Computed values

Crystal & Symmetry & Case & lab value & Functional & Volume [Å³ per atom] \\
\hline
tetragonal titanium hydride & - & - & volume 7.25 Å³/atom (diffraction) & DFT-PBEsol & 7.0 \\
tetragonal silicon disulfide & #122 & - & volume 21.34 Å³/atom (diffraction) & DFT (r2SCAN) & 22.3 \\
Li4ZnO3 & I-4m2 & - & - & r2SCAN+D4 & 8.9 \\
rock-salt PbSe & Fm-3m & +3% uniaxial strain along [001] & unstrained PbSe (Fm-3m): volume 28.45 Å³/atom (120 K, diffraction) & WC & 29.6 \\
Sr2Fe2O5 & #123 & - & Sr2Fe2O5 (Ima2): volume 13.57 Å³/atom (diffraction) & DFT (r2SCAN) & 12.9 \\
NaFeF4 (sodium tetrafluoroferrate) & #148 & - & NaFeF4 (P21/c): volume 12.99 Å³/atom (diffraction) & DFT (r2SCAN) & 13.1 \\
Li3N & Fm-3m & - & Li3N (P6/mmm): volume 11.36 Å³/atom (diffraction) & DFT (r2SCAN) & 7.6 \\
hcp Re & P63/mmc & +1.2% biaxial strain in the (0001) plane & unstrained Re (P63/mmc): volume 14.71 Å³/atom (diffraction) & DFT (r2SCAN) & 14.9 \\